First-principles data

Task: estimate the r²SCAN result for Na2Sb (P-62m).
Answer: ratio of the second-largest to the largest principal plasma energy 0.06

Task: estimate the GGA-PBE result for LaNi2 (P6/mmm).
Answer: bulk modulus B 87 GPa

Task: estimate the a learned potential result for Dy2O2Te (C2/c).
Answer: ΔE from this crystal to the lowest-energy alternative found by structure search (both optimized with a machine-learned interatomic potential) 6 meV/atom

Q: What does r²SCAN give for Pr2ScRhO6 (Pmc21)?
A: The cell volume per atom is 12.8 A^3/atom.

Q: What does HSE give for Zn2Al2TaN5 (P21)?
A: The calculated Eg is 4.37 eV.

When YPt3 (Pm-3m) is measured, the formation enthalpy is -347.6 kJ/mol (direct synthesis calorimetry).
Q: What does GGA-PBEsol give for L12 YPt3 (Pm-3m)?
A: The formation energy from the elements is -0.99 eV/atom.

Task: estimate the r2SCAN+D4 result for AsOBr (P21).
Answer: cell volume per atom 24.1 A^3/atom

Q: What does HSE give for AgAuS (C2/m)?
A: The calculated Eg is 1.68 eV.

Task: estimate the PET-OMat-S (machine-learned potential) result for GaAl2P2Sb (P3m1) (remark: without LO-TO splitting).
Answer: highest-frequency Γ mode without LO–TO splitting 405 cm⁻¹

When unstrained CoSi2 (Fm-3m) is measured, the volume is 12.87 Å³/atom (diffraction).
Task: estimate the GFN1-xTB (tight binding) result for fluorite-type CoSi2 (-1% equibiaxial strain in (001)).
Answer: cell volume per atom 13.6 A^3/atom

Q: What does GGA-PBEsol give for RbLuS2 (R-3m)?
A: The bulk modulus B is 49 GPa.

Task: estimate the GGA-PBEsol result for CaCu2Si2 (I4/mmm).
Answer: DOS within ~0.2 eV of EF 0.301 states/eV per atom, VRH shear modulus G 59.11 GPa, Hill Young's modulus EH 148.7 GPa, second-order elastic constant C11 188.4 GPa, second-order elastic constant C12 30.67 GPa and second-order elastic constant C13 75.11 GPa

Q: What does r²SCAN give for Zr2Cd (I4/mmm)?
A: The cell volume per atom is 22.2 A^3/atom.

As measured, Eu2MgSi2O7 (P-421m) has a volume of 13.84 Å³/atom (293 K, diffraction).
Q: What does r2SCAN, at 300 K with vibrations give for Eu2MgSi2O7 (P-421m)?
A: The V(300 K) from r2SCAN with phonon contributions is 13.90 A^3/atom.

Task: estimate the Boltzmann equation in r2SCAN result for AlGeF7 (Imma) (temperature: 300).
Answer: directionally averaged lattice thermal conductivity κL at room temperature from the r2SCAN phonon BTE 3.43 W/m-K

Measurements on MgTiO3 (R-3) find a density of 3.895 g/cm³ (geikielite, 299 K, X-ray cell volume).
Q: What does r²SCAN give for ilmenite MgTiO3?
A: The density is 3.91 g cm⁻³, the energy relative to competing phases is -20 meV/atom and the cohesive energy is 6.22 eV/atom.

Task: estimate the DFT-LDA result for NbTaW2 (P4/mmm).
Answer: DOS within ~0.2 eV of EF 0.606 states/eV per atom and ⟨vF⟩ 7.692 10⁵ m/s

Task: estimate the the Wannier-Mott model (on r2SCAN's masses and permittivity) result for Cu2InGaS4 (I-4).
Answer: Wannier-Mott exciton radius 41.2 Å and Wannier-Mott exciton binding energy 0.022 eV

When Si (Fd-3m) is measured, the volume is 20.02 Å³/atom (298 K, diffraction).
Task: estimate the CHGNet 0.3.0 (machine-learned potential) result for Si-II.
Answer: cell volume per atom 15.3 A^3/atom

Q: What does r²SCAN give for Sn2ClF3 (P213)?
A: The calculated Kane parameter Ep for the transition across the lowest direct bandgap is 2.26 eV.

Q: What does G₀W₀@r2SCAN (with r2SCAN's spin-orbit coupling added) give for alpha-NaSbS2?
A: The calculated Eg^dir (G0W0+SOC) is 1.90 eV and the calculated difference between the direct and fundamental band gaps (G0W0+SOC) is 0.00 eV.

Q: What does r2SCAN+U give for Cs2LiCrF6 (P-3m1)?
A: The density is 4.29 g cm⁻³ and the energy relative to competing phases is -11 meV/atom.

Q: What does r²SCAN give for TaVC (P3m1)?
A: The unit cell dimension a is 3.010 Å, the unit-cell parameter c is 4.723 Å, the density is 10.93 g cm⁻³ and the average nearest-neighbor distance ⟨dNN⟩ is 2.089 Å.

Task: estimate the r2SCAN+rVV10 result for NaPdGa (P4/nmm).
Answer: magnetic moment 0.00 μ_B/atom